DFT results

compound & symmetry & system & functional & result & measured \\
\hline
Tl3Ho2PuS6 & C2/m & - & r2SCAN+rVV10 & volume 25.9 Å³/atom & - \\
HfAlNbN3 & P-3m1, no. 164 & P-3m1 order with 0% unlike pairs & GGA-PBEsol & volume 10.2 Å³/atom & - \\
kyanite (Al$_{2}$SiO$_{5}$) & P$\bar{1}$, #2 & native O interstitial (O$_{\mathrm{i}}$), in the growth regime where the defect forms most readily & r2SCAN with HSE06 band edges & formation energy with Fermi level at valence band top (charge +2) 2.50 eV; formation energy with Fermi level at valence band top (charge +1) 2.76 eV; formation energy with Fermi level at valence band top (charge 0) 4.09 eV; formation energy with Fermi level at valence band top (charge -1) 8.17 eV; formation energy with Fermi level at valence band top (charge -2) 11.88 eV & - \\
quadruple perovskite Ti$_{4}$Hg$_{3}$PbO$_{12}$ & Im$\bar{3}$, #204 & - & r2SCAN+rVV10 & net magnetic moment 0.00 μB/atom & - \\
orthorhombic BiO$_{4}$I & Pca2$_{1}$, #29 & - & revTPSS & lattice constant a 5.645 Å; lattice constant b 11.085 Å; lattice constant c 5.724 Å & a = 5.658, b = 11.039, c = 5.748 Å (296 K, diffraction, on the paper's own axes) \\
monoclinic Sn$_{3}$MnS$_{6}$ & P2$_{1}$/m, #11 & - & r2SCAN shifted to the HSE06 gap & refractive index at long wavelengths 3.07; electronic permittivity 9.41; refractive index at 589 nm 3.25; birefringence at long wavelengths 0.091; birefringence at 589 nm 0.558; onset of direct absorption at 1 per μm 1.33 eV & - \\
orthorhombic Y$_{3}$C & Immm, #71 & - & rev-vdW-DF2 & density 4.63 g/cm³; energy above competing phases 57 meV/atom; states at Fermi level 1.39 per eV per atom & - \\
tetragonal AlIrTa & I4mm, #107 & - & r²SCAN & mean Bader basin volume (Ta) 16.3 Å³; mean Bader basin volume (Ir) 21.7 Å³; mean Bader basin volume (Al) 7.6 Å³ & - \\